zincblende ZnO, uniaxial strain ε = -2.4% along [110]
functional: rigid-ion Morse (force field)
volume per atom: 11.6 A^3/atom
measured: unstrained ZnO (P63mc): volume 11.80 Å³/atom (diffraction)

Pt3LiP (21-31) surface [P-62m], different surface termination
functional: r²SCAN
specific surface energy: 1.19 J/m²

Pb2GeSi5 [Cm]
functional: LDA
remark: doubtful: it includes the strain energy of another functional's geometry
formation energy from the elements: 0.29 eV per atom

AlBaGeH [P3m1], P = 8 GPa
functional: PET-MAD-S 1.6 (machine-learned potential)
min. optical phonon freq. at Γ (imag. as negative): 137.2 cm⁻¹

Cs3As2Br3F6 [P321]
functional: r²SCAN+rVV10
ρ: 3.29 g/cm3
formation energy with respect to competing phases: 82 meV atom⁻¹
atomisation energy per atom: 3.45 eV per atom

AcB2P2O2N5 [Pmn2_1]
functional: r²SCAN
ρ: 5.70 g/cm3
atomisation energy per atom: 5.95 eV per atom

VAlAs2I2 [Amm2]
functional: LDA
theoretical electronic band gap: 0.00 eV

BaScO3H [Pmc2_1]
functional: r²SCAN
formation energy from the elements: -2.84 eV per atom